DFT results

When CaAuGa in Pnma, #62 is calculated with PBE, the net magnetic moment μ is 0.0 μ_B/atom.

When CsAgSe in Pnma, #62 is calculated with r2SCAN+rVV10, the density ρ is 4.33 g/cm³, the E_compound − E_competing phases is 34 meV per atom and the cohesive energy per atom is 2.99 eV per atom.

We ran PBEsol on In₂S₃ (indium sulfide) in Cc, #9 (remark: without LO-TO splitting) and found that its top zone-centre optical mode is 333 cm^-1. When In2S3 (tetragonal defect spinel, I41/amd) is measured, the highest zone-centre phonon is 367 cm⁻¹ (Raman scattering).

We ran r2SCAN, for the best-conducting or the mean polarisation on C15 HfZn₂ (remark: above a zero of ε1 at 2.85 eV that is too damped to count) and found that its lowest plasmon energy for the electric field along the most conductive direction or averaged over directions is 14.66 eV.

We ran r2SCAN on La₂Cu₂Ga in P4/mbm, #127 and found that its mean atomic volume is 23 Å3/atom.

When SrSi (strontium monosilicide) in Cmcm, #63 (on the lattice of CaSi) is calculated with LDA, the calculated VBM–CBM gap is 0.0 eV.

We ran HSE06 on KHSeO₃ (potassium hydrogen selenite) in P1̄, #2 and found that its calculated E_g^dir is 5.11 eV.

We ran r2SCAN, from the optical spectrum on Pt₆Si in P4/mmm, #123 and found that its intraband plasma energy ħω_p is 6.22 eV.

We ran r2SCAN on ScAlO₃ (scandium aluminate) in R3m, #160 and found that its density ρ is 3.84 g/cm³, its E_compound − E_competing phases is 49 meV per atom and its cohesive energy per atom is 6.76 eV per atom. As measured, ScAlO3 (perovskite, Pnma) has a density of 4.28 g/cm³.

We ran r2SCAN on AcSI in P4/nmm, #129 and found that its electron effective mass in the lightest direction is 0.40 m_0, its largest principal value of the conduction-band effective mass tensor is 0.58 m_0, its electron density-of-states effective mass is 0.45 m_0, its interband spacing to the next-higher band at the electron band edge is 0.48 eV, its minimum CB to CB+1 separation ΔE_min around the CBM is 0.40 eV and its hole effective mass in the lightest direction is 0.79 m_0.

When K₃Sb (potassium antimonide) in P6₃/mmc, #194 is calculated with LDA (remark: doubtful), the harmonic average of the effective mass of holes over crystal directions is 1.270 m_0.

We ran PET-MAD, anharmonic (SCPH), on a structure that the potential relaxed and DFT didn't on Th₁₆As₂O₂₉ in I4̄2m, #121 (temperature: 300) and found that its lowest static phonon frequency in the supercell at 300 K (SCPH, machine-learned potential) is -50 cm^-1, its static frequency of the softest cell-doubling mode at 300 K (SCPH, machine-learned potential) is -50 cm^-1, its lowest static optical phonon frequency at Γ, if that mode is polar (SCPH, ML potential, 300 K) is -32 cm^-1, its σ^A (300 K, SCPH, MLIP, incl. zero-point motion) is 0.35 and its degree of anharmonicity σ at 300 K from SCPH with a machine-learning interatomic potential, neglecting zero-point vibrations is 0.34.